When LaYNi (P21/m) is calculated with DFT-r2SCAN, the nickel electric field gradient (V<sub>zz</sub>) is 4.76 ×10²¹ V/m², the (V<sub>xx</sub> − V<sub>yy</sub>)/V<sub>zz</sub> at the Ni site is 0.19, the magnitude of e²qQ/h at the Ni site is 18.6 MHz and the max. NQR freq. (Ni) is 9.38 MHz. When the 193Ir nuclear gamma resonance (NGR) spectrum of Zr<sub>5</sub>Mn<sub>4</sub>Ir (P4/mmm, #123) is calculated with DFT-r2SCAN, the chemical isomer shift of Ir relative to iridium metal is 1.39 mm/s. When the 99Ru nuclear gamma resonance (NGR) spectrum of RuRh<sub>2</sub>Pt (I-4m2, #119) is calculated with DFT-r2SCAN, the chemical isomer shift of Ru relative to ruthenium metal is -0.20 mm/s, the Ru quadrupole coupling constant is -0.03 mm/s, the ruthenium electric field gradient (V<sub>zz</sub>) is -0.43 ×10²¹ V/m² and the (V<sub>xx</sub> − V<sub>yy</sub>)/V<sub>zz</sub> at the Ru site is 0.00. We ran PET-OMAD-S (machine-learned potential) on Rb<sub>3</sub>KCu<sub>2</sub>Sb<sub>2</sub> (Pm, #6) (-3.6% axial strain in the [100] direction) and found that its atomic volume is 33.8 A^3/atom. We ran DFT-r2SCAN on Ba<sub>3</sub>TaN<sub>3</sub>Cl<sub>2</sub> (P6<sub>3</sub>cm, #185) and found that its in-plane (ab) hole effective mass is 3.2 m_0 and its c-axis hole effective mass is 3.6 m_0. When HfRh3H (Pm-3m) is calculated with DFT-r2SCAN, the E<sub>f</sub> is -0.71 eV per atom. We ran r2SCAN+rVV10 shifted to the HSE06 gap on C<sub>20</sub>H<sub>14</sub>F<sub>4</sub>O<sub>4</sub> (P-1, #2) and found that its refractive index n at 31° from [100] (λ = 589 nm) is 1.49, its refractive index (589 nm, 39° from c) is 1.82 and its n (λ = 589 nm, E at 26° to b) is 2.11. We ran r2SCAN+U on K<sub>2</sub>Cu(CO<sub>3</sub>)<sub>2</sub> (Fdd2, #43) and found that its width of the fully spin-polarized energy window below the VBM is 0.09 eV and its spin splitting between the conduction band edges is 2.81 eV. We ran DFT-HSE06 on MgScInAl (Pmmm, #47) and found that its theoretical E<sub>g</sub> is 0.00 eV. When a v<sub>Nb</sub><sup>0</sup> center in Nb<sub>5</sub>N<sub>6</sub> (P6<sub>3</sub>/mcm, #193) (Wyckoff 4d, x = 1/3, y = 2/3, z = 0, niobium-rich growth) is calculated with DFT-r2SCAN, the defect formation energy without geometry optimisation is 3.65 eV and the change in total magnetization is 0.0 μ_B. When β-quartz GeO<sub>2</sub> is calculated with DFT-r2SCAN, the nearest-neighbour Ge–O distance is 1.73 Å. When Sr<sub>2</sub>Cu<sub>3</sub>O<sub>5</sub> (Cmmm, #65) (evaluated at temperature T = 300 K) is calculated with DFT-r2SCAN, the lattice thermal conductivity κ<sub>L</sub> in the a direction is 10 W/m·K, the lattice contribution to the b-axis thermal conductivity is 6.7 W/m·K and the lattice thermal conductivity κ<sub>l</sub> in the c direction is 4.1 W/m·K. We ran r2SCAN+rVV10 on 2H-MoSe2 (P63/mmc) and found that its average on-site force constant of Mo is 353 N/m and its average on-site force constant of Se is 188 N/m. When 2H-MoS<sub>2</sub> (P6<sub>3</sub>/mmc, #194) is calculated with r2SCAN with spin–orbit coupling (remark: The undoped crystal's own electrons and holes change the coefficient by 10 μV/K or more up to 10¹⁸ per cm³ at 900 K, and the second set's often at heavier doping and lower temperature too. Those values hang on the gap, and on giving electrons and holes the same relaxation time. r2SCAN usually makes a gap too narrow. HSE06 gives these bands a gap of 1.46 eV), the undoped Seebeck coefficient at 600 K in the density-of-states scattering model is 729 μV K⁻¹ and the undoped Seebeck coefficient at 900 K in the density-of-states scattering model is 511 μV K⁻¹. When K6MgBr8 (Fm-3m) (at 300 K) is calculated with r2SCAN+rVV10, the cutoff frequency for 50% of the phonon heat transport in 100 nm grains is 43 cm⁻¹ and the cutoff frequency for 90% of the phonon heat transport in 100 nm grains is 90 cm⁻¹. When a P<sub>As</sub> center in loellingite FeAs<sub>2</sub> is calculated with r2SCAN with HSE06 band edges, the ZPL energy for electron capture by the +1 charge state is 0.76 eV, the E<sub>rel</sub> (e⁻ capture at q = +1) is 0.17 eV, the average vibrational quantum for electron capture by a centre of charge +1 is 32 meV, the lower-bound Huang-Rhys factor for capture of an electron by the defect with charge +1 is 5.3, the classical electron capture barrier ΔE<sub>b</sub> (initial charge +1) is 0.50 eV and the peak photon energy emitted if electron capture by the +1 charge state is radiative is 0.59 eV. When MoB<sub>4</sub> (P6<sub>3</sub>/mmc, #194) is calculated with PBEsol+DMFT, the largest local d moment surviving at long times in the paramagnet is 0.017 μ_B, the largest unscreened (instantaneous) d-shell local moment is 1.714 μ_B and the quasiparticle mass renormalisation is 1.047. We ran PET-OMat, Reuss's bound at 300 K, on a structure that the potential relaxed and DFT didn't on inverse spinel MgFe<sub>2</sub>O<sub>4</sub> (Imma, #74) and found that its B<sub>0</sub> is 148 GPa. In the lab, MgFe2O4 (spinel, Fd-3m) shows a bulk modulus of 170.5 GPa (300 K, powder XRD equation of state). When GdNpO<sub>5</sub> (C2/c, #15) is calculated with DFT-r2SCAN, the net spin moment is 0.00 Bohr magnetons per atom. When Pd<sub>3</sub>Au<sub>2</sub>Zn (Cmmm, #65) is calculated with DFT-r2SCAN, the Pd 4d projected DOS at the Fermi level (states/eV per Pd atom) is 0.21, the Au 5d projected DOS at the Fermi level (states/eV per Au atom) is 0.11 and the Zn 3d projected DOS at the Fermi level (states/eV per Zn atom) is 0.006. We ran DFT-r2SCAN on Sc<sub>2</sub>MgTiC (P4/mmm, #123) and found that its Im ε<sub>inter</sub> at ħω = 3 eV is 12 and its Im ε<sub>inter</sub> at ħω = 5 eV is 7.7. When chalcopyrite CdGeP<sub>2</sub> (I-42d, #122) is calculated with HISS (remark: without LO-TO splitting), the maximum zone-center phonon frequency (no LO-TO splitting) is 412 cm⁻¹. When LiFeMo<sub>2</sub>O<sub>8</sub> (P-1, #2) is calculated with r2SCAN+U, the B<sub>0</sub> is 53 GPa. When Ca3B2S6 (C2/c) is calculated with DFT-r2SCAN, the elastic tensor component C<sub>44</sub> is 17.4 GPa, the elastic tensor component C<sub>55</sub> is 38.0 GPa, the elastic tensor component C<sub>66</sub> is 23.1 GPa, the elastic tensor component C<sub>15</sub> is 3.7 GPa, the elastic tensor component C<sub>25</sub> is -13.4 GPa and the elastic tensor component C<sub>35</sub> is -0.2 GPa. We ran r2SCAN+rVV10 on EuAcS2 (P4/mmm) and found that its worst-axis resistivity scaling figure of merit ρ<sub>0</sub> × λ is 27.3 ×10⁻¹⁶ Ω m². We ran DFT-r2SCAN on La4CoSnBi (Cmcm) and found that its Fermi-level density of states is 0.47 per eV per atom. When Y<sub>2</sub>MoO<sub>5</sub> (Pnma, #62) is calculated with r2SCAN+U shifted to the HSE06 gap, the refractive index in the long-wavelength limit is 2.24, the electronic part of the relative permittivity (ε<sub>el</sub>) is 5.04, the optical constant n at 589 nm is 2.31, the birefringence Δn at long wavelengths is 0.049, the optical anisotropy Δn (589 nm) is 0.058 and the E<sub>onset</sub> (direct absorption, α = 1/μm) is 3.17 eV. When the (100) surface plane of KNaEuNbO<sub>5</sub> (P4/nmm, #129) (11.3-Å-thick slab) is calculated with DFT-PBEsol, the average distance from each atom to its closest neighbor is 2.080 Å, the film thickness (nucleus to nucleus) is 12.04 Å and the minimum atomic pair distance r<sub>min</sub> is 1.820 Å. When a v<sub>Cd</sub> center in Mg<sub>2</sub>CdS<sub>3</sub> (Fdd2, #43) (in the growth regime where the defect forms most readily) is calculated with r2SCAN with HSE06 band edges (remark: further charges may be stable), the E<sub>f</sub>(q = -2, E<sub>F</sub> = E<sub>VBM</sub>) is 6.07 eV. When BaP6N12H4 (Fmm2) is calculated with DFT-r2SCAN, the barium 5p occupation number per atom is 6.0, the mean energy of the filled barium 5p states measured from the valence band edge is -10.70 eV, the phosphorus 3p occupation number per atom is 1.5, the mean energy of the filled phosphorus 3p states measured from the valence band edge is -6.83 eV, the nitrogen 2p occupation number per atom is 4.4 and the mean energy of the filled nitrogen 2p states measured from the valence band edge is -3.63 eV. When Al<sub>5</sub>P<sub>4</sub>Sb (R3m, #160) (-0.5% biaxial strain parallel to (0001)) is calculated with DFT-r2SCAN, the lowest zone-centre optic mode frequency (negative when imaginary) is 53.02 cm⁻¹, the isotropic average of the lattice thermal conductivity tensor at room temperature is 36.46 W/m·K, the 300 K lattice thermal conductivity (LTC) transverse to the c axis is 48.40 W/m·K and the lattice thermal conductivity (κ<sub>xx</sub> + κ<sub>yy</sub> + κ<sub>zz</sub>)/3 at room temperature with one isotope per element is 36.75 W/m·K. We ran DFT-PBEsol on SrAl<sub>4</sub>O<sub>7</sub> (C2/c, #15) (-2% axial strain in the [010] direction) and found that its ε(0) is 7.9.